Simulation summary

tetragonal LuCoNiAs<sub>2</sub> (space group P4/nmm, tetragonal)
functional: MACE-MPA-0 (machine-learned potential)
ΔE<sub>f</sub>: -0.70 eV per atom

orthorhombic Mo<sub>2</sub>AsN (space group Pmm2, orthorhombic)
functional: GGA-PBEsol
ΔE<sub>f</sub>: -0.19 eV per atom

orthorhombic AgHgSeCl (space group Pbam, orthorhombic)
functional: r²SCAN+rVV10
ΔE<sub>f</sub>: -0.47 eV per atom

triclinic Ta<sub>4</sub>Nb<sub>5</sub>W<sub>2</sub> (space group P-1, triclinic)
functional: r²SCAN
ΔE<sub>f</sub>: -0.02 eV per atom

Li7MgGa3Al4O15 (space group C2/m)
functional: r²SCAN
ΔE<sub>f</sub>: -2.64 eV per atom

D022 VPt<sub>3</sub>
functional: r²SCAN, corrected for spin-orbit coupling
ΔE<sub>f</sub>: -0.50 eV per atom
experiment: formation enthalpy -110 kJ/mol (direct synthesis calorimetry at 1473 K)

C18H14N2S4 (space group P21/c)
functional: r²SCAN+rVV10
ΔE<sub>f</sub>: 0.06 eV per atom

tetragonal Nb<sub>5</sub>MoRu<sub>4</sub> (space group P4/mmm, tetragonal)
functional: GGA-PBEsol
ΔE<sub>f</sub>: -0.19 eV per atom